{"formula": "Na2CoCl4", "sg": "No. 62", "xc": "r2SCAN+U+rVV10", "computed electronic band gap [eV]": 3.7}
{"formula": "Y2C", "sg": "No. 166", "case": "under uniaxial strain of -1.5% in the [0001] direction", "measured": "unstrained Y2C (R-3m): resistivity 446 μΩ cm (293 K), resistivity 217 μΩ cm (polycrystal, 300 K)", "xc": "DFT (PBEsol)", "lowest Γ-point phonon frequency excluding acoustic modes (imaginary reported as negative) [cm⁻¹]": 135.1, "ρab (phonon-limited, 300 K) [μΩ-cm]": 43.08, "ρc (phonon-limited, 300 K) [μΩ-cm]": 105.5, "electron-phonon coupling strength λ": 0.288, "electron mean free path at 300 K [nm]": 3.736}
{"formula": "half-Heusler LiInGe", "sg": "F-43m", "xc": "DFT (PBEsol)", "electronic density of states near the Fermi level (within about 0.2 eV) [states/eV per atom]": 0.040, "G_VRH [GPa]": 36.73, "VRH Young's modulus [GPa]": 87.97, "elastic constant C11 [GPa]": 90.69, "elastic constant C12 [GPa]": 27.37, "elastic constant C44 [GPa]": 40.56}
{"formula": "TiMoN2", "sg": "No. 187", "xc": "DFT (PBEsol)", "direction-averaged ρλ [10⁻¹⁶ Ω m²]": 10.35, "ab-plane ρ × λ [10⁻¹⁶ Ω m²]": 9.223, "ρ0λ along c [10⁻¹⁶ Ω m²]": 13.69, "Poisson's ratio from the Hill-averaged bulk and shear moduli": 0.275, "speed of sound (longitudinal, polycrystalline) [km/s]": 8.667, "S-wave velocity of the polycrystalline material [km/s]": 4.827}